Formula & Symmetry & System & Method & Remark & Result & measured \\
\hline
CuCl & #4 & no spin & r2SCAN & - & volume 33.5 Å³/atom & CuCl (P63mc): volume 21.25 Å³/atom (diffraction) \\
LiAg2I3 & #44 & - & r²SCAN+rVV10 & - & density 4.97 g/cm³; energy above competing phases 17 meV/atom; cohesive energy 2.67 eV/atom & - \\
Pb2ScTaO6 & R3 & - & HSE06 & - & theoretical least direct gap 4.06 eV & - \\
NiAgRu2 & P4/mmm & - & LDA & - & volume 13.1 Å³/atom & - \\
Ta2W3C2N3 & #156 & - & PBEsol & - & density of states within about 0.4 eV of the Fermi level 0.175 states/eV per atom & - \\
LaNiSn & #187 & - & r2SCAN & - & density 7.30 g/cm³; cohesive energy 4.55 eV/atom; states at Fermi level 0.776 per eV per atom & - \\
calcite-type NaNO3 & - & at 5 GPa & HSE06@PBE & - & theoretical smallest direct gap 5.608 eV & - \\
Cu3LaAl2O6 & C2/m & - & r2SCAN & - & formation energy -2.26 eV/atom & - \\
cubic perovskite CsCaF3 & #221 & - & r2SCAN & - & strongest infrared line 369 cm⁻¹; strength of the strongest infrared line 658 km/mol per formula unit; strength per volume of all the infrared lines 12.95 km/mol per Å³; share of the strongest infrared line in the strength of all 55 %; highest vibration at Γ, without the longitudinal shift 369 cm⁻¹ & - \\
Zr3Ga & #82 & - & PBE & - & spin polarisation of the current, negative for the minority spin 0.0 % & - \\
HfZrCAs & #123 & - & PBEsol & - & lowest optical phonon at the zone centre (negative if imaginary) -52.45 cm⁻¹ & - \\
WBe & #221 & - & PBE & - & theoretical band gap 0.00 eV & - \\
KWSbO6 & Imma & - & r2SCAN & - & density 5.43 g/cm³; energy above competing phases 14 meV/atom; cohesive energy 5.21 eV/atom & KWSbO6 (pyrochlore-related, Fd-3m): density 5.4886 g/cm³ (powder, calculated from X-ray cell) \\
BaMgHgP & #129 & - & r²SCAN+rVV10 & - & density 5.95 g/cm³; energy above competing phases 89 meV/atom; cohesive energy 2.92 eV/atom; states at Fermi level 0.37 per eV per atom & - \\
Cr3GeN & #63 & double counting: fixed, kelvin: 600 & PBEsol+DMFT at 600 K with a fixed double counting & - & magnetic ions' share of the states at the poorer edge of the gap by DMFT, taken as 0 if there is no gap or a wide band sets it 0.0 % & - \\
O3-NaRhO2 & - & - & revPBE & - & volume 11.5 Å³/atom & volume 10.75 Å³/atom (diffraction) \\
antifluorite Na2Se & - & -0.5% biaxial strain in the (111) plane & PBE0@PBE & - & theoretical band gap 3.66 eV & - \\
Li2F & P-3m1 & on the lattice of Ag2F & PBEsol & - & resistivity times mean free path, ρλ (along c) 269.9 10⁻¹⁶ Ω m² & - \\
YC2 & #191 & - & PBEsol & - & volume 9.7 Å³/atom & YC2 (I4/mmm): volume 13.95 Å³/atom (diffraction) \\
monoclinic LiFeBO3 & - & - & r²SCAN+U & the magnetic order is undecided & largest atomic moment 3.34 μB; magnetisation 0.79 T & - \\
Tl3PO4 & #173 & - & r²SCAN+rVV10 & - & change of the mean refractive index with pressure 81.64 10⁻³ per GPa; largest stress-optic coefficient 32.76 per TPa; largest acousto-optic figure of merit for longitudinal sound 255.3 10⁻¹⁵ s³/kg; largest Brillouin figure n⁷p²/ρv 2100.3 10⁻⁹ m² s/kg & - \\
MnV5O6 & Pmmm & - & r²SCAN+U & - & density 5.48 g/cm³; energy above competing phases 27 meV/atom & - \\
ZrSiC2 & P3m1 & - & LAK & - & theoretical smallest direct gap 1.317 eV & - \\
Mg6SbPN2 & #123 & carriers: electrons & full matrix elements in PBEsol, on HSE06's bands & - & electron mobility from full matrix elements 270 cm²/(V s) & - \\